hexagonal Sc3BeB5 (#189) by r2SCAN → volume per atom 10.6 Å3/atom
Na3GaI4 (I4/mmm) by PBEsol → volume per atom 33.0 Å3/atom
orthorhombic MoCuAl (#74) by EAM (force field) → volume per atom 14.9 Å3/atom
orthorhombic Ti4Pd3Pt (#42) by MACE-MPA-0 (machine-learned potential) → volume per atom 15.6 Å3/atom
TmNiSb (F-43m) by r2SCAN → volume per atom 20.3 Å3/atom; vs measured: volume 20.26 Å³/atom (diffraction)
Tl2InGaBr6 (R-3) by r²SCAN+rVV10 → volume per atom 32.8 Å3/atom
cubic Ba2ZrGeO6 (#225) by r2SCAN → volume per atom 13.3 Å3/atom
tetragonal BaCaMnZn2As2O2 (#107) by r2SCAN → volume per atom 18.0 Å3/atom
tetragonal Zr4CoGa (#124) by r2SCAN → volume per atom 19.5 Å3/atom
tetragonal CaPtGeSi2 (#107) by r2SCAN → volume per atom 18.4 Å3/atom
LaIn0.5Sc0.5O3 (#62), random solid solution by r2SCAN → volume per atom 13.7 Å3/atom
tetragonal Nb2FeNiSn2 (#122) by r2SCAN → volume per atom 17.6 Å3/atom
MgTeBr (P2/m) by r²SCAN+rVV10 → volume per atom 27.9 Å3/atom
rhombohedral InGaO3 (#148) by r2SCAN → volume per atom 11.1 Å3/atom; vs measured: InGaO3 (P63/mmc): volume 11.42 Å³/atom (diffraction)
rhombohedral Mg2Al3CrS8 (#166) by r2SCAN → volume per atom 18.8 Å3/atom
La2MnPd3P4 (P-4m2) by SevenNet-0 (machine-learned potential) (remark: not the ground state) → volume per atom 18.2 Å3/atom